crystal	space group	case	functional	result	experiment
GdScS3	Pnma	-	revPBE	lattice constant a 7.097 Å; lattice constant b 9.650 Å; lattice constant c 6.495 Å	a = 7.036, b = 9.457, c = 6.383 Å (diffraction, on the paper's own axes)
SrAgO2	C2/m	-	r²SCAN	lattice constant a 7.242 Å; lattice constant b 9.522 Å; lattice constant c 3.591 Å; density 6.102 g/cm³; mean distance to the nearest neighbour 2.175 Å; β of the conventional cell 90.71 °	-
B2 ZrIr	-	-	optB86b-vdW	lattice constant a 3.286 Å	a = 3.318 Å (B2)
LaAu	Pnma	-	HSE06+D3	lattice constant a 7.480 Å; lattice constant b 4.832 Å; lattice constant c 5.775 Å	a = 7.605 Å (single crystal, 295 K, single-crystal X-ray diffraction, on the paper's own axes)
delta-titanium nitride	-	Pd-for-Ti substitution (PdTi), 3.7% Pd doping	r²SCAN	lattice constant a 4.247 Å; change in volume per atom 1.049 %	-
Rh5Co7	P3m1	-	PBEsol	lattice constant a 2.595 Å; lattice constant c 24.66 Å; density 10.70 g/cm³; mean distance to the nearest neighbour 2.503 Å	-
Pb5S2SeTe2	C2/m	-	r²SCAN	lattice constant a 14.63 Å; lattice constant b 4.409 Å; lattice constant c 10.80 Å; density 7.856 g/cm³; mean distance to the nearest neighbour 3.055 Å; β of the conventional cell 119.5 °	-
K2CuNbS4	Fddd	-	optB86b-vdW	lattice constant a 5.537 Å; lattice constant b 12.941 Å; lattice constant c 22.841 Å	a = 5.585, b = 13.132, c = 23.126 Å (diffraction, on the paper's own axes)
Ba2YGaTe5	Cmc21	-	r2SCAN0	lattice constant a 4.472 Å; lattice constant b 20.387 Å; lattice constant c 14.254 Å	a = 4.441, b = 20.035, c = 14.053 Å (153 K, diffraction, on the paper's own axes)
RbZn2BO3Cl2	R32	at a pressure of 1.5 GPa	r²SCAN	lattice constant a 4.958 Å; lattice constant c 26.16 Å; density 3.095 g/cm³; mean distance to the nearest neighbour 1.893 Å; shortest distance from O to its first shell of neighbours 1.371 Å; longest distance from O to its first shell of neighbours 1.371 Å	RbZn2BO3Cl2 (R32) at ambient pressure: a = 4.961, c = 27.221 Å (single crystal, 293 K, single-crystal X-ray diffraction)
ordered Sn0.5Ge0.5O2	Cmmm	-	HSE06	lattice constant a 6.423 Å; lattice constant b 6.540 Å; lattice constant c 3.036 Å; density 6.648 g/cm³; mean distance to the nearest neighbour 1.919 Å; mean distance from Sn to its 6 nearest neighbours 2.040 Å	-
Ti3In5	Pmmm	-	PBEsol	lattice constant a 4.176 Å; lattice constant b 4.286 Å; lattice constant c 8.621 Å; density 7.724 g/cm³; mean distance to the nearest neighbour 2.935 Å	-